Computed values

| crystal | space group | experiment | method | calculated band gap [eV] |
|---|---|---|---|---|
| CdCl2 | R-3m | band gap = 6.4 eV (single crystal, near-normal-incidence reflectance) | HSEsol | 5.1 |